WC predicts that L21 Co2MnGa has a net magnetic moment μ of 1.02 μB per atom. In experiments on it, the saturation moment per atom is 1.012 μB (L21 full Heusler (Cu2MnAl type), magnetometry).
r²SCAN+U predicts that MnB4O7 (Cmcm) (at 600 K) has a lattice thermal conductivity κL of an individual 100 nm crystallite along the a axis of 7.4 W/(m·K), a κL ∥ b (within one 100 nm grain) of 6.9 W/(m·K) and a c-axis lattice thermal conductivity of a single 100 nm grain of 8.1 W/(m·K).
r²SCAN predicts that La2Pd4GaP3 (P-4m2) has a Ga quadrupolar coupling constant CQ (absolute value) of 35.8 MHz and a highest ν_NQR(Ga) of 17.9 MHz.
r²SCAN predicts that W2Ga5 (P4/mbm) has a ratio of absorption cross-section to particle volume for a small sphere suspended in water at wavelengths of 400 to 700 nm of 12 μm²/μm³ and a ratio of absorption cross-section to particle volume for a small sphere suspended in water at wavelengths of 700 to 1350 nm of 4.6 μm²/μm³.
r²SCAN+U predicts that nickel tantalate (P321) has a 1D u_rms(Ni) at 298 K of 0.063 angstrom, a 1D u_rms(Ta) at 298 K of 0.054 angstrom and a 1D u_rms(O) at 298 K of 0.069 angstrom.
r²SCAN+rVV10 with HSE06 band edges gives N on Te's site in Ag2InAlTe4 (I-4) (in the growth that favours it most) a formation energy (EF = Eg/2) of 3.48 eV.
SevenNet-l3i5 (machine-learned potential) predicts that Sc6SnGeTe4 (C2/m) has an arithmetic mean of the Voigt and Reuss shear moduli of 21.93 GPa, a VRH-averaged elastic modulus E of 56.70 GPa, a Poisson's ratio (Hill) of 0.292, a longitudinal sound velocity vl (polycrystalline) of 3.787 km/s, a S-wave velocity of the polycrystalline material of 2.051 km/s and a Debye temperature (elastic) of 230.7 K.
HSE predicts that CdZn2O3 (Cmc21) has a volume of 13.2 A^3/atom.
r²SCAN+rVV10 with HSE06 band edges gives As on the Se site in B4 magnesium selenide a (2+/3+) defect level above the top of the valence band of 0.39 eV, a (2+/3+) defect level below the bottom of the conduction band of 3.29 eV, a (1+/2+) defect level above the top of the valence band of 0.48 eV, a (1+/2+) defect level below the bottom of the conduction band of 3.20 eV, a (0/1+) defect level above the top of the valence band of 0.72 eV and a (0/1+) defect level below the bottom of the conduction band of 2.96 eV.
r²SCAN predicts that URuS3 (Pnma) has a theoretical Eg of 0.39 eV.
r²SCAN+U shifted to the HSE06 gap gives Na2ZnCoF7 (Imma) a long-wavelength refractive index of 1.50, an ε∞ of 2.24, a real part of the complex refractive index at 589 nm of 1.53, a Δn (long-wavelength limit) of 0.017, a birefringence (λ = 589 nm) of 0.025 and an Abbe number Vd of 21.
r²SCAN+rVV10 gives Cs3Ce2ZrS6 (C2/m) a mean Bader basin volume V_Bader of Cs of 35.4 Å³, a mean Bader basin volume V_Bader of Ce of 20.9 Å³, a mean Bader basin volume V_Bader of Zr of 13.7 Å³ and a mean Bader basin volume V_Bader of S of 31.3 Å³.